Computed values

trigonal HfZr2N3 (space group P-3m1), keeping the Zr2TiN3 lattice; PBEsol; e-ph resistivity at 300 K (I ∥ ab) 9.199 micro-ohm cm; c-axis electron-phonon resistivity at 300 K 9.638 micro-ohm cm; dimensionless electron–phonon coupling λ_el-ph 0.601; electron mean free path λ (300 K) 7.609 nm
orthorhombic PtO2H (space group Pmn2_1); HSE06; atomic volume 9.6 A^3/atom
rhombohedral IrLiF6 (space group R-3); r2SCAN; mass per unit volume 5.29 g/cm³; energy relative to the most stable decomposition products -29 meV per atom; atomization energy per atom 3.84 eV/atom
hexagonal LaCaSi4 (space group P6/mmm); r2SCAN; total magnetic moment per atom 0.00 μB/atom
trigonal SnZnTeO6 (space group P312); HSE06; calculated lowest direct bandgap 3.59 eV; mass per unit volume 6.40 g/cm³; energy relative to the most stable decomposition products 75 meV per atom
stannite-type SnCdCu2Te4; r2SCAN; calculated lowest direct bandgap 0.16 eV
rock-salt RbH (space group Fm-3m); PET-OMAD-S (machine-learned potential); atomic volume 26.1 A^3/atom [experimental value: volume = 27.35 Å³/atom (298 K, diffraction)]
B2 PdSc; r2SCAN; formation enthalpy -0.91 eV/atom [experimental value: formation enthalpy = -178 kJ/mol (by direct synthesis calorimetry)]
orthorhombic Pd3Sb (space group Cmcm); PBEsol; formation enthalpy -0.42 eV/atom
trigonal In6PAs3Sb2 (space group P3m1), neutral arsenic antisite on the indium site (site 1 of 6), periodic cell with 36 atoms; PBE; DOS near E_F (about ±0.4 eV) 0.486 states/eV per atom
rutile SnO2 (space group P4_2/mnm); PBE; atomic volume 13.0 A^3/atom [experimental value: volume = 11.92 Å³/atom (diffraction)]
monoclinic TaNaCs2Te4 (space group C2); r2SCAN+rVV10; atomic volume 43.6 A^3/atom
LiPd7 (space group Fm-3m); r2SCAN; formation enthalpy -0.16 eV/atom
monoclinic TiScMnO4 (space group C2/m); r2SCAN+U; formation enthalpy -3.12 eV/atom
tetragonal CuMnAs; r2SCAN; mass per unit volume 7.09 g/cm³; energy relative to the most stable decomposition products 54 meV per atom; atomization energy per atom 3.57 eV/atom; electronic DOS g(E_F) 0.13 per eV per atom
GaNbO4 (space group I41md); r2SCAN; atomic volume 10.9 A^3/atom [experimental value: GaNbO4 (C2): volume = 12.59 Å³/atom (diffraction)]